First-principles data

## CaSnP$_{2}$O$_{8}$ (C2/m, no. 12)
HSE06 results
volume per atom: 13 Å³/atom

## Rh$_{8}$Ge (rhodium germanide) (I4/mmm, no. 139), +1.5% (110) biaxial strain
GGA-PBEsol results
volume per atom: 14 Å³/atom

## MnAl2Si (P63/mmc)
OFR2 results
volume per atom: 14 Å³/atom

## rock-salt thorium mononitride (Fm$\bar{3}$m, no. 225)
GGA-PBEsol results
volume per atom: 17 Å³/atom
experiment: volume = 17.01 Å³/atom (diffraction)

## Zr$_{5}$NbRu$_{4}$ intermetallic (P4/mmm, no. 123)
r²SCAN results
volume per atom: 18 Å³/atom

## MgTi$_{2}$N$_{3}$ (magnesium titanium nitride) (Fddd, no. 70)
r²SCAN results
volume per atom: 10 Å³/atom

## NaSbTeO$_{6}$ (Pnn2, no. 34)
r2SCAN+rVV10 results
volume per atom: 12 Å³/atom

## Y$_{2}$Te$_{5}$ (yttrium telluride) (Cmcm, no. 63)
r2SCAN+rVV10 results
volume per atom: 30 Å³/atom

## TaRh (Pnma)
r²SCAN results
volume per atom: 16 Å³/atom

## Ta$_{4}$Sb$_{2}$AsP (P$\bar{3}$m1, no. 164)
OFR2 results
volume per atom: 19 Å³/atom

## Ni2Ge (P4/nmm), +1% biaxial strain in the (001) plane
r²SCAN results
volume per atom: 12 Å³/atom

## Y$_{2}$CrZrO$_{6}$ (yttrium chromium zirconium oxide) (P2$_{1}$/c, no. 14)
r²SCAN results
volume per atom: 12 Å³/atom

## PbGe$_{5}$ (lead germanide) (Cm, no. 8)
GGA-PBEsol results
volume per atom: 26 Å³/atom

## NaAsS$_{2}$ (P2$_{1}$/c, no. 14)
GGA-PBE results
volume per atom: 25 Å³/atom
experiment: volume = 23.00 Å³/atom (diffraction)

## Ga$_{5}$P$_{2}$As$_{3}$ (Cm, no. 8), at 6 GPa
MACE-MPA-0 (machine-learned potential) results
volume per atom: 21 Å³/atom

## SrTcO$_{3}$ (strontium technetium oxide) (C2/m, no. 12)
MACE-MPA-0 (machine-learned potential) results
volume per atom: 16 Å³/atom

## anti-ThCr2Si2-type Ce$_{2}$BiO$_{2}$
r²SCAN results
volume per atom: 22 Å³/atom
experiment: volume = 22.35 Å³/atom (diffraction)

## BaMgZn (P21/c)
r²SCAN results
volume per atom: 31 Å³/atom

## W2O3(PO4)2 (Pnma)
r²SCAN results
volume per atom: 13 Å³/atom

## CsCu2TaS4 (Ama2)
r2SCAN+rVV10 results
volume per atom: 25 Å³/atom

## AlTeS (P2$_{1}$/c, no. 14)
PET-OMAD-S (machine-learned potential) results
volume per atom: 23 Å³/atom

## Rb$_{3}$U$_{3}$Ge$_{2}$O$_{13}$ (P$\bar{6}$2c, no. 190)
r2SCAN+U results
volume per atom: 17 Å³/atom
experiment: volume = 16.68 Å³/atom (293 K, diffraction)

## EuTc$_{2}$O$_{8}$ (europium technetium oxide) (P$\bar{3}$m1, no. 164)
r2SCAN+rVV10 results
volume per atom: 16 Å³/atom

## MgZr$_{4}$Co$_{5}$ intermetallic (P4/mmm, no. 123)
GGA-PBEsol results
volume per atom: 15 Å³/atom